First-principles data

PET-OMAD-S (machine-learned potential) predicts that SrHgO2 (space group R-3m, #166) has a lowest optical phonon at the zone centre (negative if imaginary) of 92.24 cm⁻¹, a mean linear thermal expansion coefficient at 300 K of 9.877 10⁻⁶/K, a thermal expansion coefficient across the c axis at 300 K of 13.70 10⁻⁶/K, a thermal expansion coefficient along the c axis at 300 K of 2.236 10⁻⁶/K, a mean Grüneisen parameter at 300 K of 0.888 and a heat capacity at constant pressure at 300 K of 86.48 J/(mol K).

PBEsol, quasi-harmonic to first order, at constant pressure gives CeCoGe2 (space group Cmcm, #63) a heat capacity at constant pressure at 300 K by PBEsol of 98.8 J/(mol K).

PBEsol, harmonic predicts that Li2ZrN2 (space group P-3m1, #164) has a ratio of the lowest phonon gap's upper edge to its lower (1 if there is no gap) by PBEsol of 1, a zero-point energy by PBEsol of 77.1 meV per atom and a vibrational entropy at 298 K by PBEsol of 70.5 J/(mol K).

PBEsol predicts that MoB (space group I41/amd) has a lowest optical phonon at the zone centre (negative if imaginary) of 164.1 cm⁻¹, a mean linear thermal expansion coefficient at 300 K of 5.302 10⁻⁶/K, a mean Grüneisen parameter at 300 K of 1.729, a heat capacity at constant pressure at 300 K of 37.40 J/(mol K) and an entropy at 298.15 K of 33.92 J/(mol K). As measured, it has a heat capacity of 39.4 J/(mol K) (polycrystal, 298.16 K, drop calorimetry) and a standard entropy of 25.3 J/(mol K) (tetragonal, 298 K).

a learned potential, harmonic, at constant volume, on a structure that the potential relaxed and DFT didn't gives Ca2SbO3(OH)3 (space group P63cm) a harmonic heat capacity at 298 K by a learned potential of 181 J/(mol K).

PBEsol gives ordered K0.5Na1.5O (space group Pn-3m, #224) a mean electronic relative permittivity of 3.357, a mean linear thermal expansion coefficient at 300 K of 33.05 10⁻⁶/K, a mean Grüneisen parameter at 300 K of 1.774, a heat capacity at constant pressure at 300 K of 72.27 J/(mol K), an entropy at 298.15 K of 89.19 J/(mol K) and a long-wavelength refractive index (mean over directions) of 1.832.

PBEsol gives NbRh2Al (space group P4/mmm, #123) a lowest optical phonon at the zone centre (negative if imaginary) of 135.4 cm⁻¹, a mean linear thermal expansion coefficient at 300 K of 8.042 10⁻⁶/K, a mean Grüneisen parameter at 300 K of 2.062, a heat capacity at constant pressure at 300 K of 94.24 J/(mol K) and an entropy at 298.15 K of 116.60 J/(mol K).

PET-MAD, harmonic (on a structure that the potential relaxed and DFT didn't) gives CsAlCl4 (space group I-4, #82) a ratio of the lowest phonon gap's upper edge to its lower (1 if there is no gap) by a learned potential of 1.38, a zero-point energy by a learned potential of 31.8 meV per atom, a vibrational entropy at 298 K by a learned potential of 248.4 J/(mol K) and a harmonic heat capacity at 298 K by a learned potential of 136.8 J/(mol K).

PBEsol, harmonic, at constant volume predicts that γ-Na2MoO4 (element: Na) has a harmonic heat capacity at 298 K by PBEsol of 138.6 J/(mol K). Experimentally, Na2MoO4 (Fd-3m) has a heat capacity of 141.5 J/(mol K) (296.35 K).

PBEsol, harmonic predicts that TiTcRuSb (space group P4/nmm) (element: Sb) has a ratio of the lowest phonon gap's upper edge to its lower (1 if there is no gap) by PBEsol of 1, a zero-point energy by PBEsol of 35.7 meV per atom, a vibrational entropy at 298 K by PBEsol of 116.0 J/(mol K), a mean frequency of Sb's vibrations by PBEsol of 171 cm⁻¹, a mean force constant of Sb by PBEsol of 233 N/m and a root-mean-square displacement of Sb along one axis at 0 K by PBEsol of 0.0302 Å.

PBEsol, quasi-harmonic to first order, at constant pressure predicts that HfTi2N (space group Cmmm, #65) has a heat capacity at constant pressure at 300 K by PBEsol of 84.0 J/(mol K).

harmonic phonons (r²SCAN+U, with PBEsol+U's Born charges) gives bartelkeite (PbFeGe3O7(OH)2·H2O) a vibrational entropy at 298 K by r2SCAN+U of 323 J/(mol K), a lowest phonon among the waves that double the cell (negative if imaginary) by r2SCAN+U of 34 cm⁻¹, a ratio of the lowest phonon gap's upper edge to its lower (1 if there is no gap) by r2SCAN+U of 1.04, a highest phonon at Γ without the LO shift by r2SCAN+U of 3508 cm⁻¹, a most imaginary phonon (negative, or 0 if there is none) by r2SCAN+U of 0 cm⁻¹ and a lowest optical phonon at Γ (negative if imaginary) by r2SCAN+U of 54 cm⁻¹.

PBEsol predicts that antifluorite K2S has a mean linear thermal expansion coefficient at 300 K of 25.48 10⁻⁶/K, a mean Grüneisen parameter at 300 K of 1.292, a heat capacity at constant pressure at 300 K of 74.43 J/(mol K) and an entropy at 298.15 K of 117.36 J/(mol K). When it is measured, the heat capacity is 18.193 cal/(mol K) (298 K).

PBEsol, quasi-harmonic to first order, at constant pressure, with the electrons' part, if any predicts that half-Heusler TiPtGe (space group F-43m, #216) has a heat capacity at constant pressure at 300 K by PBEsol of 69.9 J/(mol K).

PBEsol, harmonic, at constant volume predicts that LaNi2H5 (space group Cmm2) (element: H) has a harmonic heat capacity at 298 K by PBEsol of 92.8 J/(mol K).

PBEsol+DMFT at 600 K with a fixed double counting predicts that NiAs-type CoS (space group P6_3/mmc, #194) (double counting: fixed, kelvin: 600) has a magnetic ions' share of the states at the poorer edge of the gap by DMFT, taken as 0 if there is no gap or a wide band sets it of 0.0 % and an electronic heat capacity coefficient by DMFT of 7.6 mJ/(mol K²).

r²SCAN, quasi-harmonic to first order, at constant pressure gives beta-BeO a heat capacity at constant pressure at 300 K by r2SCAN of 26.2 J/(mol K). As measured, BeO (α, P63mc) has a heat capacity of 6.11 cal/(mol K) (298 K).

r²SCAN, harmonic predicts that Cd4B6O13 (space group I-43m) (element: Cd) has a ratio of the lowest phonon gap's upper edge to its lower (1 if there is no gap) by r2SCAN of 1.06, a zero-point energy by r2SCAN of 102.2 meV per atom, a vibrational entropy at 298 K by r2SCAN of 324 J/(mol K), a mean frequency of Cd's vibrations by r2SCAN of 135 cm⁻¹, a mean force constant of Cd by r2SCAN of 175 N/m and a root-mean-square displacement of Cd along one axis at 0 K by r2SCAN of 0.0371 Å.

a learned potential, harmonic, at constant volume, on a structure that the potential relaxed and DFT didn't predicts that Ti3RhH4 (space group P4/mmm, #123) has a harmonic heat capacity at 298 K by a learned potential of 99.2 J/(mol K).

PET-OMAD-S (machine-learned potential) gives YLuV2O8 (space group I-4m2) a mean linear thermal expansion coefficient at 300 K of 4.831 10⁻⁶/K, a mean Grüneisen parameter at 300 K of 0.731, a heat capacity at constant pressure at 300 K of 228.1 J/(mol K) and an entropy at 298.15 K of 251.8 J/(mol K).

PBEsol predicts that InAl2N3 (space group I-4m2, #119) has a lowest optical phonon at the zone centre (negative if imaginary) of 156.6 cm⁻¹, a mean linear thermal expansion coefficient at 300 K of 3.487 10⁻⁶/K, a mean Grüneisen parameter at 300 K of 0.793, a heat capacity at constant pressure at 300 K of 101.52 J/(mol K) and an entropy at 298.15 K of 86.46 J/(mol K).

a learned potential, harmonic, on a structure that the potential relaxed and DFT didn't gives LiAlS2 (space group Pna2_1, #33) a ratio of the lowest phonon gap's upper edge to its lower (1 if there is no gap) by a learned potential of 1.19, a zero-point energy by a learned potential of 55.5 meV per atom and a vibrational entropy at 298 K by a learned potential of 87.2 J/(mol K).

PBEsol gives YCd (space group Pm-3m) a mean linear thermal expansion coefficient at 300 K of 12.00 10⁻⁶/K, a mean Grüneisen parameter at 300 K of 1.390, a heat capacity at constant pressure at 300 K of 51.02 J/(mol K) and an entropy at 298.15 K of 92.06 J/(mol K).

PET-OMAD-S (machine-learned potential) gives RhPt (space group P4/mmm, #123) a mean linear thermal expansion coefficient at 300 K of 8.944 10⁻⁶/K, a mean Grüneisen parameter at 300 K of 2.703, a heat capacity at constant pressure at 300 K of 48.58 J/(mol K) and an entropy at 298.15 K of 68.22 J/(mol K).

PET-OMAD-S (machine-learned potential) predicts that rock-salt MgS (space group Fm-3m) has a mean linear thermal expansion coefficient at 300 K of 19.58 10⁻⁶/K, a mean Grüneisen parameter at 300 K of 1.958, a heat capacity at constant pressure at 300 K of 46.68 J/(mol K) and an entropy at 298.15 K of 51.00 J/(mol K). Measurements on it find a linear thermal expansion coefficient of 14.6 10⁻⁶/K (cubic), a heat capacity of 45.6 J/(mol K) (298.15 K, evaluated compilation) and a standard entropy of 50.3 J/(mol K) (niningerite, 298.15 K).

PBEsol gives O3-NaRhO2 a lowest optical phonon at the zone centre (negative if imaginary) of 175.1 cm⁻¹, a mean linear thermal expansion coefficient at 300 K of 11.17 10⁻⁶/K, a mean Grüneisen parameter at 300 K of 1.390, a heat capacity at constant pressure at 300 K of 78.96 J/(mol K) and an entropy at 298.15 K of 71.12 J/(mol K).

PBEsol gives ordered KMgSb0.25P0.75 (space group I4mm, #107) a mean electronic relative permittivity of 6.536, a mean linear thermal expansion coefficient at 300 K of 21.06 10⁻⁶/K, a mean Grüneisen parameter at 300 K of 1.197, a heat capacity at constant pressure at 300 K of 71.52 J/(mol K), an entropy at 298.15 K of 100.02 J/(mol K) and a long-wavelength refractive index (mean over directions) of 2.557.

a learned potential, quasi-harmonic to first order, at constant pressure, on a structure that the potential relaxed and DFT didn't gives LuB2C2 (space group P4/mbm, #127) a heat capacity at constant pressure at 300 K by a learned potential of 71.5 J/(mol K).

PBEsol, harmonic, at constant volume gives Zn2AlSbN4 (space group Pc, #7) a harmonic heat capacity at 298 K by PBEsol of 144.0 J/(mol K).

PBEsol gives rock-salt YAs a heat capacity at constant pressure at 300 K of 48.32 J/(mol K) and an entropy at 298.15 K of 67.30 J/(mol K).

PBEsol, quasi-harmonic to first order, at constant pressure gives ScNbGaC (space group P63mc) a heat capacity at constant pressure at 300 K by PBEsol of 84.0 J/(mol K).

self-consistent phonons (a learned potential corrected by r²SCAN, on DFT's structure as the potential relaxed it when warm) gives YCu2ScTe4 (space group P2/m, #10) (temperature: 300) a vibrational entropy at 300 K by SCPH in a potential corrected to r2SCAN of 330.4 J/(mol K), a temperature from which it is stable by SCPH in a potential corrected to r2SCAN of 0.0 K and an anharmonicity σ, without zero-point motion, at 300 K by SCPH in a potential corrected to r2SCAN of 0.29.